Computed values

| crystal | symmetry | system | measured | theory | remark | result |
|---|---|---|---|---|---|---|
| VWGe4 | P4/mmm | - | - | PBEsol | - | lattice constant a 3.272 Å; lattice constant c 8.169 Å; density 9.971 g/cm³; mean distance to the nearest neighbour 2.643 Å |
| VO₂F | Cc | - | - | r2SCAN+rVV10 | without LO-TO splitting | highest zone-center phonon frequency 1042 cm⁻¹ |
| YbPaOs2 | Fm-3m | - | - | r2SCAN | - | density 16.70 g/cm³; cohesive energy 6.35 eV/atom; states at Fermi level 0.79 per eV per atom |
| CaLaSi | I4/mmm | - | - | r2SCAN | - | formation energy -0.6 eV per atom |
| CsCuO | Cmcm | - | volume = 25.60 Å³/atom (diffraction) | r2SCAN+rVV10 | - | volume 25 Å³ per atom |
| SnS₂O₇ | Cc | - | - | PBE | - | volume 18 Å³ per atom |
| ZrWAlC | P6̄m2 | - | - | PET-OMAD-S (machine-learned potential) | - | lowest optical phonon at the zone centre (negative if imaginary) 65.24 cm⁻¹ |
| PtRhCu6 | P-6m2 | - | - | PBE | - | formation energy 0.0 eV per atom |
| CaGaSiH | P3m1 | under biaxial strain of +3% in the (0001) plane, other dimensions fixed | - | PBEsol | - | calculated band gap 0.0 eV |
| KYCo₂O₅ | P4̄2₁m | - | - | r2SCAN+U | - | calculated band gap 1.3 eV |
| RaPdHgIn₂ | I4mm | - | - | anisotropic Eliashberg theory in PBEsol | - | superconducting temperature by anisotropic Eliashberg theory 1.4 K |
| MoSiN₂ | I4̄2d | spin-unpolarized | - | r2SCANh | - | calculated band gap 0.0 eV |
| SbAsO₃ | P2₁/c | orbitals: As O Sb | - | r2SCAN+D4 | - | share of Sb p at the top of a free layer's filled states 14 %; share of As s at the bottom of a free layer's empty states 1 %; share of As p at the bottom of a free layer's empty states 21 %; share of O s at the bottom of a free layer's empty states 12 %; share of O p at the bottom of a free layer's empty states 11 %; share of Sb s at the bottom of a free layer's empty states 0.0 % |
| Ti2NiB2 | Cmmm | - | - | r2SCAN | the magnetic order is undecided | largest atomic moment 0.22 μB; magnetisation 0.00 T; size of the spin polarisation at Fermi level 0.0 %; lead of parallel spins over the best other order -2 meV per magnetic atom |
| Cd₂AsPSe₆ | R3 | nanosheet, 1-layer | - | rVV10 | - | cleavage energy 0.4 J/m² |
| La3SbO3 | C2/m | - | - | r2SCANh | - | calculated band gap 1.4 eV |